{"compound": "Fe3AuN", "space_group": "Pm-3m", "method": "DFT-PBEsol", "cell volume per atom [Å^3/atom]": 11.2}
{"compound": "K2MgH4", "space_group": "I4/mmm", "experiment": "volume 15.82 Å³/atom (diffraction)", "method": "DFT-r2SCAN", "cell volume per atom [Å^3/atom]": 15.5}